Within r²SCAN, Sc2ZrPd3 (Cmmm) is found to have a resistivity times mean free path along worst axis of 11.1 ×10⁻¹⁶ Ω m².
GaAlAsSb (R3m) (-3% biaxial strain in the (0001) plane, other dimensions held) was studied in LAK, where its theoretical band gap equals 0.18 eV.
Ga4SnSb2Se (I-42m) was studied in HSE06, where its electron effective mass equals 0.04 m_e.
BiTeF (P3m1) (+1.6% uniaxial strain along [11-20]) was studied in rVV10, where its lowest optical phonon at the zone centre (negative if imaginary) equals 71.91 cm⁻¹.
Within r²SCAN, NaSb5O8 (P-1) is found to have an electrons per atom (filled shells, Sb 5s) of 1.5, a band centre from the valence band top (filled shells, Sb 5s) of -6.27 eV, an electrons per atom (filled shells, Sb 5p) of 1.6, a band centre from the valence band top (filled shells, Sb 5p) of -3.56 eV, an electrons per atom (filled shells, O 2p) of 5.0 and a band centre from the valence band top (filled shells, O 2p) of -3.16 eV.
Within SOGGA, V2MoTe6 (C2/m) (remark: doubtful) is found to have a density of states within about 0.2 eV of the Fermi level of 0.415 states/eV per atom.
YIrB4 (Pbam) was studied in r²SCAN, where its mean interband ε2 from 800 to 2500 nm equals 19.
La2MgAu4Ga3 (P-4m2) was studied in r²SCAN, where its interband ε2 (0.5 eV) equals 98, its interband ε2 (0.75 eV) equals 41, its interband ε2 (1 eV) equals 25, its interband ε2 (1.25 eV) equals 22, its interband ε2 (1.5 eV) equals 18 and its interband ε2 (2 eV) equals 16.
Within r²SCAN, Cd3ZnO4 (Pmn21) (T/K = 300) is found to have a frequency below which heat is carried (50%) of 52 cm-1 and a frequency below which heat is carried (90%) of 118 cm-1.
CClF3 (Cmc21) (at 6 GPa) was studied in rVV10, where its lowest optical phonon at the zone centre (negative if imaginary) equals 63.65 cm⁻¹.
Within r²SCAN, YbFe2Ge2 (I4/mmm) is found to have a permittivity at 633 nm (ε1) of 0.89 and a permittivity at 633 nm (ε2) of 16.
K2Pa2PuTe6 (C2/m) was studied in HSE06, where its theoretical band gap equals 0.45 eV.
Within r²SCAN+rVV10, beta-bismuth monoiodide is found to have a rms displacement along one axis at 298 K (Bi) of 0.143 Å and a rms displacement along one axis at 298 K (I) of 0.160 Å.
a film of cubic SrF2(110) on tetragonal SnO2(100) was studied in r²SCAN+rVV10, where its work of separation equals 0.67 J/m², its shortest distance across equals 2.05 Å and its interface dipole equals -2.40 eV.
Sr3UZr2N6 (C2/m) was studied in r²SCAN, where its plasma frequency equals 2.41 eV, its rms Fermi velocity equals 3.93 ×10⁵ m/s, its resistivity times mean free path equals 34.3 ×10⁻¹⁶ Ω m², its lowest plasma frequency equals 2.31 eV, its highest plasma frequency equals 2.60 eV and its resistivity times mean free path along best axis equals 31.8 ×10⁻¹⁶ Ω m².
Within r²SCAN, bcc Fe (Im-3m) is found to have a site moments (Fe) of 2.81 μB. Experiment gives Fe (Im-3m) an ordered moment of 2.2 μB (for Fe, by neutron scattering).
In5Sn2Bi (Pbam) was studied in r²SCAN, where its states at Fermi level with spin-orbit coupling equals 0.42 per eV per atom.
Within r²SCAN + SOC, Fe5Co2 (I4/mmm) is found to have an orbital moments (spins along c, Co) of 0.060 μB and an orbital moments (spins along a, Co) of 0.060 μB.
a (100)-oriented Nb4FeSi surface (P4/mcc) (top layer a half layer of Si, then Nb) was studied in r²SCAN, where its moment within spheres of topmost atoms (Fe) equals 1.55 μB.
Within r²SCAN+rVV10, KAgThCl6 (P-31c) is found to have a field gradient Vzz (K) of -0.194 ×10²¹ V/m², a field gradient's asymmetry (K) of 0.00, a quadrupole coupling size (K) of 0.282 MHz, a highest NQR line (K) of 0.141 MHz, a field gradient Vzz (Ag) of 0.132 ×10²¹ V/m² and a field gradient's asymmetry (Ag) of 0.00.
Within r²SCAN, Mg8NiAu2 (C2/m) is found to have a states at the Fermi level per eV per atom of its element (Ni 3d) of 0.49 and a states at the Fermi level per eV per atom of its element (Au 5d) of 0.032.
Within DD-RSH-CAM with spin-orbit coupling, SrPtH4 (Immm) is found to have a theoretical band gap of 2.75 eV.
TiV2MoN4 (P3m1) was studied in HSE06, where its formation energy equals -1.06 eV/atom.
LaAu5Ge2 (Immm) was studied in r²SCAN, where its nearest neighbours (Au–Ge) equals 2.48 Å and its nearest neighbours (La–Ge) equals 3.37 Å.